According to DFT-r2SCAN, orthorhombic Y3ScGe2C [Immm] has a L* of 74, a CIELAB red-green coordinate a* of -1, a colour coordinate b* of 6 and a CIELAB chroma of 6.

At the DFT (LDA) level, orthorhombic KHg2AlS4 [I222] shows a V/N of 23.8 Å³/atom.

According to r2SCAN+U, NaCaFeF6 [P321] has a depth of the other spin channel's band edge below the valence band maximum of 0.89 eV and an energy of the other spin channel's band edge above the conduction band minimum of 2.99 eV.

At the r2SCAN+rVV10 level, monoclinic Ba3SeS2 [C2/c] shows an E above hull of 6 meV per atom, an E_coh of 5.01 eV atom⁻¹ and a density of 4.55 g cm⁻³.

At the DFT-HSE06 level, urea phase I (carbamide) shows a calculated VBM–CBM gap of 6.65 eV. As measured, it has an optical gap of 6.18 eV (optical data).

According to DFT-r2SCAN, YAgAl4Ge2 [R-3m] has an average QTAIM atomic volume of Y of 16.7 Å3, an average QTAIM atomic volume of Ag of 34.6 Å3, an average QTAIM atomic volume of Al of 9.5 Å3 and an average QTAIM atomic volume of Ge of 34.8 Å3.

According to DFT-r2SCAN, orthorhombic gallium(II) oxide [Immm] (at a temperature of 300 K) has a frequency at which the normalised accumulated lattice thermal conductivity for 100 nm crystallites reaches 50% of 95 cm^-1 and a frequency at which the normalised accumulated lattice thermal conductivity for 100 nm crystallites reaches 90% of 390 cm^-1.

According to r2SCAN+rVV10, LiInSe2 [I41/amd] has a bulk modulus K of 47 GPa.

According to r2SCAN+rVV10, cubic Zn4TeSe3 [P-43m] has a net spin moment of 0.00 μB/atom.

At the r2SCAN+rVV10 with HSE06 band edges level, substitutional Pr on the Th site in monoclinic K2ThSeS2 [C2/m] shows a number of unpaired spins in the +1 charge state (4f electrons not counted) of 0.00, a number of unpaired spins in the 0 charge state (4f electrons not counted) of 1 and a number of unpaired spins in the -1 charge state (4f electrons not counted) of 0.00.

According to DFT-r2SCAN, trigonal LaSc2O2N [P-3m1] has an unscreened Drude plasma frequency ħω_p of 3.85 eV, a minimum unscreened plasma energy over polarizations of 2.93 eV, a first (lowest) plasmon energy of 2.85 eV, a spectral width of the transmission window above the plasmon of 0.00 eV, a Q_LSP (−ε′/ε″) at 633 nm of 1.7 and a fraction of incident sunlight absorbed by an opaque specimen of 39 %.

According to DFT-r2SCAN, orthorhombic RbSm2CuS4 [Cmcm] has a position of the strongest infrared absorption band of 178 cm^-1, an intensity of the strongest infrared line of 1025 km/mol, a total integrated IR intensity of 3145 km/mol and a highest infrared-active longitudinal optical mode frequency of 326 cm^-1.

According to r2SCAN+rVV10, monoclinic C12H12Cl4Cu2N6(001) [C2/c] (top layer H, then CH, H (out of CuH), C (out of C2H), C, Cl, N, C, CH (out of C2H), Cu (out of CuH), C and NH2Cl, from the bulk band edges) has a surface electron affinity (EA) of 3.93 eV.

According to DFT-r2SCAN, Mg6CuZn [I4/mmm] has a formation enthalpy of -0.02 eV atom⁻¹.

At the r2SCAN+rVV10 level, monoclinic C9H6BrNO [C2/c] shows a C 2p electron count per atom (filled states) of 2.7, a C 2p-band center vs. VBM (occupied states) of -5.41 eV, a H 1s electron count per atom (filled states) of 0.7, a H 1s-band center vs. VBM (occupied states) of -6.58 eV, an O 2p electron count per atom (filled states) of 4.7 and an O 2p-band center vs. VBM (occupied states) of -4.97 eV.

At the DFT-HSE06 level, ErAG garnet (remark: 4f levels left out) shows a calculated direct gap E_g^dir of 6.45 eV.

According to DFT-r2SCAN, RuTe2 [Pa-3] (remark: without LO-TO splitting) has a top zone-centre optical mode of 229 cm^-1. As measured, it has a highest zone-centre phonon of 247 cm⁻¹ (single crystal, 80 K, far-infrared reflectance peak).

At the DFT-PBEsol level, InCdBiBr4Cl2 [C2] shows a conduction-band effective mass of 0.86 m0.

At the DFT-r2SCAN level, rhombohedral La2NS [R-3m] shows a wavelength at the reflectance minimum of 610 nm and a reflectance at the dip of 5 %.

At the DFT-r2SCAN level, the (111) surface of Zr3Ni2AlN [Fd-3m] (no spin) shows a specific surface energy of 2.01 J/m2.

At the r2SCAN+U level, monoclinic Na3Co(AsO4)(CO3) [P21] shows an E above hull of 0.0 meV per atom and a density of 3.45 g cm⁻³.

According to DFT-PBEsol, InGaYP3 [P63mc] has a conduction-band effective mass of 0.09 m0.

According to r2SCAN+rVV10 with HSE06 band edges, the AgScO2 (01-12)/Si (110) heterojunction has a valence-band edge of AgScO2 above that of Si of -2.13 eV and a conduction-band edge of AgScO2 above that of Si of 0.28 eV.

At the DFT-r2SCAN level, tetragonal LaRu2SiAs [I4mm] shows a size of the As NMR quadrupolar coupling C_Q of 48.0 MHz and a highest-frequency As NQR line of 24.0 MHz.

At the vdW-DF2 level, Yb4Bi2O [I4/mmm] shows a conduction-band effective mass of 0.13 m0.

According to DFT-r2SCAN, Gd4RhCd [F-43m] has a V/N of 26.9 Å³/atom.

According to OFR2, tetragonal Zr2VC3 [P4/mmm] has a calculated VBM–CBM gap of 0.00 eV.

At the r2SCAN+U level, trigonal La3MnGa5O14 [P321] shows a pressure coefficient of the band gap dE_g/dP of 24.7 meV/GPa, a calculated dE_g/d ln V of -3.59 eV, a calculated derivative of the smallest direct gap with respect to ln V of -3.57 eV, a logarithmic derivative of the magnetic moment with respect to volume of 0.39 and a bulk modulus −V(∂P/∂V) of 145 GPa.

At the DFT-r2SCAN level, orthorhombic BaSrAuSi3 [Fmmm] shows a size of the Sr NMR quadrupolar coupling C_Q of 18.1 MHz and a highest-frequency Sr NQR line of 3.00 MHz.

At the HSE06+BSE level, tetragonal Sr2ScPO6 [I4/mmm] (with the lattice vectors of Sr2ScSbO6) shows a lowest direct exciton binding energy of 0.776 eV and a RI at 589 nm (incl. excitons) of 2.045.

At the G₀W₀@HSE06 level, cubic KNa2Sb [Fm-3m] (start: HSE06) shows a minimum direct energy gap E_g from HSE06-based G₀W₀ of 2.05 eV and an E_g^dir − E_g (HSE06+G0W0) of 0.00 eV. As measured, it has a band gap of 1.0 eV.

According to r2SCAN+rVV10, triclinic PdTeSe3 [P-1] has an elastic stiffness C45 of 1.9 GPa, an elastic stiffness C46 of 1.0 GPa and an elastic stiffness C56 of -0.8 GPa.